DFT results

| Formula | Symmetry | Case | measured | Method | Volume per atom [Å^3/atom] |
|---|---|---|---|---|---|
| Ba3InN3 | P63/m | - | - | r2SCAN | 24.1 |
| BiAs0.75V0.25O4 | I41/a | random solid solution | - | r2SCAN | 12.7 |
| WPt2Si3 | Pmc21 | - | - | MS0 | 14.5 |
| CrB4 | Immm | uniaxial [100] strain of +0.8% | unstrained CrB4 (Immm): volume = 7.45 Å³/atom (diffraction) | HSE06 | 7.3 |
| Hf36Sn18SbP17 | P-3m1 | - | - | r2SCAN | 20.7 |
| Pb5HgO6 | C2/m | - | - | r2SCAN | 17.7 |
| Mo3S4 | R-3 | at 9 GPa | Mo3S4 (R-3) at ambient pressure: volume = 18.99 Å³/atom (diffraction) | PBEsol | 17.0 |
| As2Se3 | C2/m | - | As2Se3 (P21/c): volume = 25.62 Å³/atom (diffraction) | r²SCAN+D4 | 24.6 |
| scheelite-type KRuO4 | - | - | volume = 17.03 Å³/atom (diffraction) | HSE06 | 17.7 |
| Mg6ZnVO8 | P4/mmm | - | - | r²SCAN+U | 9.5 |
| RuCu3Al6 | P3m1 | - | - | r2SCAN | 14.8 |
| KBaUBr6 | P-31c | - | - | r²SCAN+U | 41.8 |
| RbBrF6 | R-3m | - | - | r2SCAN | 16.5 |
| CsRbMgI4 | Cmmm | - | - | r2SCAN | 45.4 |
| TlCoF5 | C2/c | - | - | r²SCAN+U | 14.4 |
| SrNb2Au2 | I4/mmm | - | - | r²SCAN+SOC | 22.0 |